Computed values

Calculations on the Na/Ge(111) contact with r2SCAN yield an areal energy density of the interface of -0.20 J/m2.
With HSE06 + spin-orbit coupling, we obtain for free holes in triclinic BaAg$_{2}$SnSe$_{3}$S (space group P1) a thermopower S with 1e+18 carriers/cm³ at room temperature of 374 uV/K, a thermopower S with 1e+19 carriers/cm³ at room temperature of 187 uV/K and a thermopower S with 1e+20 carriers/cm³ at room temperature of 57 uV/K.
Calculations on C₁₀H₁₀LiNO₃ (space group C2, monoclinic) with r2SCAN+rVV10 yield a C$_{44}$ of 3.2 GPa, a C$_{55}$ of 5.8 GPa, a C$_{66}$ of 12.1 GPa, a C$_{15}$ of 5.7 GPa, a C$_{25}$ of -0.7 GPa and a C$_{35}$ of 2.6 GPa.
With PET-OMat-S (machine-learned potential), we obtain for rhombohedral RbNaLiP (space group R3m) a C$_{44}$ of 2.84 GPa, a Poisson's ratio (Hill) of 0.281, a speed of sound (longitudinal, polycrystalline) of 3.523 km/s, a transverse acoustic velocity v$_{T}$ in polycrystalline form of 1.944 km/s and a Θ$_{D}$ (elastic) of 210.0 K.
Calculations on CsHgBr (space group Fmmm) with r2SCAN+rVV10 yield an electron effective mass m* of 0.45 m_0.
With HSE06, we obtain for monoclinic lithium triniobate (LiNb$_{3}$O$_{8}$) (space group C2/c) a theoretical direct band gap of 4.45 eV and a theoretical E$_{g}$ (with SOC) of 4.37 eV. As measured, LiNb3O8 (P21/c) has a band gap of 3.71 eV (powder, diffuse reflectance) and a band gap of 3.89 eV (powder, optical absorption edge).
Calculations on rhombohedral Ti$_{2}$Cr$_{3}$Co (space group R-3m) with r2SCAN yield a plasma frequency of 3.59 eV, a Fermi velocity v$_{F}$ (rms) of 2.88 ×10⁵ m/s, an electrical resistivity times electron MFP of 11.7 ×10⁻¹⁶ Ω m², a min. plasma freq. of 3.30 eV, an ω$_{p}$,max of 3.73 eV and a ρλ product along the best axis of 10.9 ×10⁻¹⁶ Ω m².
Calculations on rhombohedral Sn$_{12}$PoS$_{23}$ (space group R3) (gap: HSE06, wavelength: 589, thickness: 500) with an independent-particle absorption spectrum (r2SCAN, shifted to HSE06's gap) yield a theoretical offset of the absorption edge above E$_{g}$ of 0.15 eV, a refractive index at 589 nm of 3.14 and a Δn at 589 nm of 0.066.
Calculations on tetragonal Ba$_{2}$ScPt$_{7}$As$_{3}$ (space group I-4m2) with r2SCAN yield an interband contribution to ε$_{2}$ at 3 eV of 12 and an interband contribution to ε$_{2}$ at 5 eV of 6.9.
Calculations on trigonal KPaNb$_{2}$O$_{8}$ (space group P-3m1) with r2SCAN yield an average volume per atom of 19 Å^3/atom.
Calculations on tetragonal Sc$_{4}$TiAl$_{5}$ (space group P4/mmm) with r2SCAN (remark: metallic, and in good metals electrons carry most of the heat) yield a ratio of bulk modulus to shear modulus of 1.91, a longitudinal acoustic velocity of 6.71 km/s, a v$_{t}$ of 3.72 km/s, a mean acoustic wave velocity of 4.15 km/s, a Θ$_{D}$ of 466 K and a lower limit of lattice thermal conductivity of 1.1 W/m·K.
Calculations on orthorhombic PuI$_{2}$Cl (space group Immm) with r2SCAN+rVV10 yield a m$_{h}$* along b of 5.0 m_0 and a hole eff. mass (a direction) of 19 m_0.
With r2SCAN, we obtain for NiAs-type PtSb (space group P6$_{3}$/mmc) (remark: metallic, and in good metals electrons carry most of the heat) a Wiedemann–Franz estimate of κ$_{e}$ at room temperature of 40 W/m·K, a ratio of bulk modulus to shear modulus of 4.16, a longitudinal acoustic velocity of 3.80 km/s, a v$_{t}$ of 1.62 km/s, a mean acoustic wave velocity of 1.83 km/s, a Θ$_{D}$ of 198 K and a lower limit of lattice thermal conductivity of 0.52 W/m·K.
With r2SCAN, we obtain for trigonal Na$_{8}$BaSr$_{3}$ (space group P3m1) a N(E$_{F}$) of 0.72 per eV per atom.
With HSE06 + spin-orbit coupling, we obtain for conduction electrons in monoclinic YCuMgSe$_{3}$ (space group P2$_{1}$/m) a maximum PF/τ at room temperature of 3.4 ×10¹⁰ W/(m K² s), a maximum PF/τ at 600 K of 9.1 ×10¹⁰ W/(m K² s) and a maximum PF/τ at 900 K of 17 ×10¹⁰ W/(m K² s).
Calculations on Cs2SrP2O7 (space group C2/c) with HSE06 yield a theoretical direct band gap of 6.74 eV and a theoretical E$_{g}$ (with SOC) of 6.74 eV.